First-principles data

| crystal | symmetry | system | measured | theory | remark | result |
|---|---|---|---|---|---|---|
| Hf4C2AsTe | P-6m2 | N incorporated on the C sublattice, 1/8 substitution | - | r2SCAN | - | a 3.470 angstrom; unit cell dimension c 12.71 angstrom; average distance from the impurity site to the 6 nearest atoms 2.336 angstrom; relative change in volume per atom -0.466 % |
| Ba2GaSbS5 | Cmc21 | 121Sb Mössbauer spectrum | - | r²SCAN+rVV10 | - | Sb IS vs. InSb -7.59 mm/s; Sb Mössbauer quadrupole coupling constant e²qQ 8.00 mm/s; electric field gradient V_zz at Sb -18.2 ×10²¹ V/m²; asymmetry parameter η of the Sb EFG tensor 0.03 |
| GaN with an a-Hf0.8Al0.2O1.9 overlayer | - | - | - | r2SCAN | a learned potential made the glass | insulator density 7.823 g/cm^3; electronic contribution to the insulator's dielectric constant 3.777 |
| Ca2BiS | R-3m | P substituting for S, 1 in 7 | - | LDA | - | DOS near E_F (about ±0.4 eV) 0.161 states/eV per atom |
| Sr2MnZrS5 | Cmc21 | - | - | r2SCAN | - | Mn 3d orbital occupancy per atom 5.3; Mn 3d-band center vs. VBM (occupied states) -2.18 eV; Zr 4d orbital occupancy per atom 2.6; S 3p orbital occupancy per atom 5.1; S 3p-band center vs. VBM (occupied states) -2.36 eV |
| Ta2NiRh | P4mm | - | - | r2SCAN | - | electric field gradient V_zz at Ni -3.75 ×10²¹ V/m²; asymmetry parameter η of the Ni EFG tensor 0.00; abs(C_Q) for Ni 14.7 MHz; highest Ni NQR frequency 7.34 MHz; electric field gradient V_zz at Rh -11.9 ×10²¹ V/m²; asymmetry parameter η of the Rh EFG tensor 0.00 |
| Zr6CdGa | Pm-3 | - | - | SevenNet-l3i5 (machine-learned potential) | - | volume per atom 22 Å^3/atom |
| C4H8N2NiO6 | P21/c | - | - | r²SCAN+U+rVV10 | - | calculated smallest direct band-gap energy E_g,dir 4.44 eV |
| VPd3 | Pm-3m | - | VPd3 (I4/mmm): bulk modulus 180.3 GPa (ultrasonic sound velocities at 10 MHz) | r2SCAN | - | bulk modulus B_0 179 GPa |
| Ge7Si25 | P1 | - | - | r²SCAN+SOC | The undoped crystal's own electrons and holes change the coefficient by 10 μV/K or more up to 10¹⁹ per cm³ at 900 K, and the second set's often at heavier doping and lower temperature too. Those values hang on the gap, and on giving electrons and holes the same relaxation time. r2SCAN usually makes a gap too narrow. HSE06 gives these bands a gap of 1.04 eV | undoped electrical conductivity over relaxation time at 600 K 0.011 ×10¹⁸ per Ω m s; undoped electrical conductivity over relaxation time at 900 K 0.21 ×10¹⁸ per Ω m s |
| Hg2Zn3S5 | R3m | +2% uniaxial strain along [11-20] | - | HSE06 | - | calculated band gap E_g 1.5 eV |
| Y2RhPtIn4 | Amm2 | - | - | r2SCAN | - | spectral width of the hyperbolic regime 0.00 eV; average interband contribution to Im(ε) in the 800–2500 nm range 28 |
| FePtNi2 | P4/mmm | - | - | r2SCAN | - | DOS near E_F (about ±0.4 eV) 0.626 states/eV per atom; spin polarisation of the electronic states near the Fermi level -59.95 %; largest atomic spin magnetic moment 3.295 Bohr magnetons |
| Ba2Bi2S5 | C2/m | - | - | r²SCAN+rVV10 | - | effective electron mass at 9° to the a* axis 0.18 m_e; effective electron mass at 9° to the c direction 0.73 m_e; m_e* along b 2.4 m_e |
| SbAlPAs | Cc | - | - | LDA | - | calculated band gap E_g 0.0 eV |
| Sc3Cu4Sn2Si2 | Immm | - | - | r2SCAN | - | electric field gradient V_zz at Si 2.50 ×10²¹ V/m²; asymmetry parameter η of the Si EFG tensor 0.25 |
| FeWO4 | Pbcn | - | FeWO4 (P2/c): volume 11.31 Å³/atom (diffraction) | r²SCAN+U | - | volume per atom 11 Å^3/atom |
| Ni2IrPt2 | C2/m | - | - | r²SCAN+rVV10 | - | width of the hyperbolic energy window 0.00 eV; chroma C* 3; CIE L* 88; color coordinate a* 0.00; b* value 3; minimum plasma energy over polarizations 4.07 eV |
| Sc2Pt9Bi | P4/mmm | - | - | r2SCAN | - | L* value 81; a* coordinate in CIELAB color space 0.00; b* -2; CIELAB chroma 2 |
| ordered In0.6Ga0.4As | C2 | +1.2% (100) biaxial strain | - | PBEsol | - | volume per atom 26 Å^3/atom |
| Rb3PaGe2Se6 | C2/m | - | - | r²SCAN+rVV10 | - | electric field gradient V_zz at Pa 19.1 ×10²¹ V/m²; asymmetry parameter η of the Pa EFG tensor 0.05; electric field gradient V_zz at Ge -1.31 ×10²¹ V/m²; asymmetry parameter η of the Ge EFG tensor 0.11; abs(C_Q) for Ge 6.21 MHz; highest Ge NQR frequency 1.03 MHz |
| CoSc7Cl12 | R-3 | - | - | r2SCAN | - | average volume of cobalt atoms by Bader partitioning 26.4 Å^3; average volume of scandium atoms by Bader partitioning 11.1 Å^3; average volume of chlorine atoms by Bader partitioning 30.0 Å^3 |
| Ag4CuIn | Cm | neutral In vacancy (12-fold site), 36-atom cell | - | r2SCAN | - | mean radial displacement of the defect's first coordination shell (positive outward) -0.062 angstrom; largest atomic shift in the host crystal 0.145 angstrom |
| CdHg4Se3STe | C2221 | +1% (010) biaxial strain | - | PBEsol | - | energy relative to the unstrained structure 0.742 meV/atom; mean biaxial stress (tension positive) 0.405 GPa |
| Cs2Np2Se5 | Cmce | - | - | r²SCAN+rVV10 | - | modulus of the Np atomic spin moment with SO coupling 2.94 Bohr magnetons; modulus of the Se atomic spin moment with SO coupling 0.10 Bohr magnetons; total spin magnetization with SOC 5.77 μB per formula unit |
| CoGaGe2 | Cmcm | - | - | r2SCAN | - | modulus of rigidity 55.7 GPa; E 144 GPa; negative ratio of transverse to axial strain 0.30; mass per unit volume 7.65 g/cm^3; bulk modulus under hydrostatic loading 117 GPa; universal anisotropy index A^U 0.35 |
| YPt2GaGe | P4/nmm | - | - | r2SCAN | - | ε_1 at 633 nm -5.2; imaginary part of the dielectric constant at a wavelength of 633 nm 9.3 |
| IrIn6Bi2 | Amm2 | - | - | r²SCAN+rVV10 | - | total DOS at the Fermi energy calculated with SOC 0.47 per eV per atom |
| V2NiPd9 | P4/mmm | - | - | r2SCAN | - | formation enthalpy -0.2 eV per atom |
| Sr3ScAs3 | Pnma | - | - | r²SCAN+rVV10 | - | modulus of rigidity 24.6 GPa; E 62.1 GPa; negative ratio of transverse to axial strain 0.26; mass per unit volume 4.29 g/cm^3; bulk modulus under hydrostatic loading 42.8 GPa; universal anisotropy index A^U 0.23 |
| Ag2HgSI2 | Cmc21 | - | - | r²SCAN+rVV10 | - | formation enthalpy -0.3 eV per atom |
| Ta2CSe2(0001) | P-3m1 | top layer Se, then Ta | - | r²SCAN+rVV10 | - | displacement of surface selenium atoms away from the middle of the slab 0.00 angstrom |